Calculated properties

At the r2SCAN with HSE06 band edges level, the Snᵢ defect in titanium tin oxide (TiSn₂O₄) [P4₂/mbc, No. 135] (at the chemical potential limit most favorable to the defect) (remark: further charges may be stable) shows a formation energy in the 0 charge state with the Fermi level at the valence band maximum of 3.82 eV.
At the r2SCAN level, intermetallic SrPt₂Al [Pnma, No. 62] shows an imaginary part of the interband dielectric function at 3 eV of 11 and an imaginary part of the interband dielectric function at 5 eV of 5.1.
According to TM, Mg2NiZn3 [R-3m] has a formation energy from the elements of -0.2 eV/atom.
According to r2SCAN+rVV10, glassy SiO₂–Al₂O₃ (77.3 mol% SiO₂, 22.7 mol% Al₂O₃) (remark: a learned potential made the glass) has an isochoric specific heat capacity from harmonic phonons at 500 K of 0.985 J/(g K) and an isochoric specific heat capacity from harmonic phonons at 600 K of 1.05 J/(g K).
According to r2SCAN, intermetallic Rh₃Zn [C2/m, No. 12] has a product of resistivity and electron mean free path along the least favourable axis of 13.5 ×10⁻¹⁶ Ω m².
At the r2SCAN level, barium yttrium zirconium oxide (Ba₂YZrO₆) [Fm-3m, No. 225] shows a dNN(Zr–O) of 2.09 Å, a dNN(Y–O) of 2.23 Å and a dNN(Ba–O) of 3.05 Å.
At the r2SCAN level, barium indium phosphide (Ba₇In₂P₂) [Cmmm, No. 65] shows a 3p orbital population per P atom (occupied states) of 5.0 and a centre of gravity of the occupied P 3p states with respect to the Fermi energy of -2.24 eV.
According to r2SCAN+rVV10, the Tl(0001)/Ta-terminated Ta₂B(001) interface has a reversible work per unit area to separate the interface into two free surfaces of 2.12 J/m², a work of adhesion (capped at twice the metal surface energy) of 0.94 J/m², a θc of 0 degrees and a film–substrate separation of 2.62 Å.
At the r2SCAN level, intermetallic BaPtZn₂Sn [I4mm, No. 107] shows a formation energy from the elements of -0.6 eV/atom.
At the r2SCAN level, vanadium tungsten silicide (V₃W₂Si₃) [Ibam, No. 72] shows a V 3d partial density of states at the Fermi level per eV per V atom of 1.10, a W 5d partial density of states at the Fermi level per eV per W atom of 0.65 and a Si 3p partial density of states at the Fermi level per eV per Si atom of 0.10.
According to r2SCAN, barium ruthenium oxide (BaRu₂O₆) [P-31m, No. 162] (300 K) has a third-order force as a percentage of the second-order force for classical thermal displacements of 16, a percentage of the inverse lifetime of heat-carrying phonons due to four-phonon collisions of 8 and a percentage contribution of tunneling to thermal conductivity of 4.
At the AM05 level, intermetallic La₄Zn₂Al [R-3m, No. 166] (remark: doubtful: it includes the strain energy of another functional's geometry) shows a formation energy from the elements of -0.2 eV/atom.
At the PBEsol level, Hg₂Mg₂SSe₃ [R3m, No. 160] (remark: without LO-TO splitting) shows a top zone-centre optical mode of 349 cm^-1.
According to r2SCAN+rVV10, potassium silver rhodium chloride (KAg₂RhCl₆) [R-3, No. 148] has an effective mass of electrons in the (001) plane of 9.0 m0 and an electron mass parallel to the c-axis of 9.1 m0.
At the optB88-vdW level, BaIrRhB2 [F222] shows an atomic volume of 18 Å^3/atom.
According to r2SCAN, Al₂Cs₂Si₃O₁₀ [Fdd2, No. 43] has a phonon frequency ω of the mode with the highest Raman intensity of 526 cm^-1, a percent of the area under the Raman spectrum due to the strongest band of 16, a differential Raman cross section per unit volume of the strongest line of 12 ×10⁻⁹ per cm per sr, a total Raman scattering efficiency S of 74 ×10⁻⁹ per cm per sr and a mean ε∞ of 2.40.
According to r2SCAN+rVV10 with HSE06 band edges, cubic Li₂Se(110) on tetragonal PbTiO₃(100) has a valence band lineup (Li₂Se measured from PbTiO₃) of 1.32 eV and a conduction band lineup (Li₂Se measured from PbTiO₃) of 2.14 eV.
According to r2SCAN+rVV10, RbRhAs [P4/nmm] has an intensity reflection coefficient at 450 nm of 33 %, an intensity reflection coefficient at 550 nm of 33 %, an intensity reflection coefficient at 633 nm of 24 % and an intensity reflection coefficient at 650 nm of 22 %.
According to r2SCAN + spin-orbit coupling, positive charge carriers (holes) in Cu₂Bi₂O₂TeSe [P4mm, No. 99] (remark: The undoped crystal's own electrons and holes change the coefficient by 10 μV/K or more up to 10²⁰ per cm³ at 300 K, up to 10²⁰ at 600 K and up to 10²¹ at 900 K, and the second set's often at heavier doping and lower temperature too. Those values, of which some even have their sign reversed, hang on the gap, and on giving electrons and holes the same relaxation time. r2SCAN can close a real gap. HSE06 gives these bands a gap of 0.24 eV) has a Seebeck coefficient (1e+18 cm⁻³ doping, 600 K) of 13 uV/K, a Seebeck coefficient (1e+19 cm⁻³ doping, 600 K) of 23 uV/K, a Seebeck coefficient (1e+20 cm⁻³ doping, 600 K) of 113 uV/K and a Seebeck coefficient (1e+21 cm⁻³ doping, 600 K) of 115 uV/K.
According to r2SCAN+rVV10, bismuth gold indium selenide (BiAuIn₄Se₈) [R3m, No. 160] has a B/G of 4.59, a longitudinal wave velocity of 3.51 km s⁻¹, a shear wave velocity of 1.44 km s⁻¹, a vm of 1.63 km s⁻¹, a TD of 162 K and a minimum lattice thermal conductivity κ_min of 0.40 W/mK.
According to r2SCAN, the (010) surface of intermetallic Au₂Ag₃ [Immm, No. 71] (8.2 Å slab) has an average distance from each atom to its closest neighbor of 2.866 Å, a slab thickness d between the centres of the outermost atoms of 6.156 Å and a minimum atomic pair distance r_min of 2.852 Å.
At the HSE12 level, niobium molybdenum oxide (Nb₂MoO₈) [Cmm2, No. 35] shows a calculated lowest direct bandgap of 3.342 eV.
According to r2SCAN, L10 PdMn has a C11 of 238 GPa, a C12 of 56.5 GPa, a C13 of 123 GPa, a C33 of 218 GPa, a C44 of 102 GPa and a C66 of 58.3 GPa.
At the r2SCAN level, RuIrO4 [Cmmm] shows a shear modulus of 108 GPa and a Young's modulus of 288 GPa.
At the r2SCAN level, SrCa5O6 [C2/m] shows an E above hull of 19 meV atom⁻¹, a crystal binding energy relative to isolated atoms of 5.60 eV/atom and a crystal density of 3.70 g/cc.
According to PET-MAD-S 1.6 (machine-learned potential), YAlO3 [Imma] has an atomic volume of 10 Å^3/atom. Experiment gives YAlO3 (P63/mmc) a volume of 12.34 Å³/atom (diffraction).
According to HSE06 + spin-orbit coupling, Zn0.0625Cd0.9375Te/MgSe0.125Te0.875 on MgS0.0625Te0.9375(001) has a conduction band lineup (MgSe₀.₁₂₅Te₀.₈₇₅ measured from Zn₀.₀₆₂₅Cd₀.₉₃₇₅Te) of 0.824 eV, a valence band lineup (Zn₀.₀₆₂₅Cd₀.₉₃₇₅Te measured from MgSe₀.₁₂₅Te₀.₈₇₅) of 0.763 eV, a calculated Eg(Zn₀.₀₆₂₅Cd₀.₉₃₇₅Te) of 1.274 eV and a calculated Eg(MgSe₀.₁₂₅Te₀.₈₇₅) of 2.860 eV.
According to r2SCAN+rVV10, Ga5BiP4 [Pca21] has a magnetic moment per atom of 0.0 μB/atom.
According to r2SCAN and r2SCAN+rVV10, In₂ZnTe₃Se [P1, No. 1] has an optical permittivity ε_opt of 8.35, an ionic permittivity of 3.10, a refractive index (RI) of 2.89, a birefringence magnitude of 0.118, a below-gap reflectance of 0.236 and an electronic part of the polarisability (αel) of 37.7 Å³ per formula unit.
At the r2SCAN+D3(BJ) level, SnTeS₄ [P-1, No. 2] shows a directional harmonic mean hole mass ⟨1/mh*⟩⁻¹ of 0.998 m0.
According to rigid-ion Morse (force field), strontium calcium oxide (Sr₅CaO₆) [C2/m, No. 12] (-3% (010) biaxial strain) has an atomic volume of 16 Å^3/atom.
According to r2SCAN, crystalline Ti/a-ZrO₂, interfacial oxygen 2 nm⁻² (remark: a learned potential made the glass; this method failed its lab check) has a WF_eff of 3.681 eV.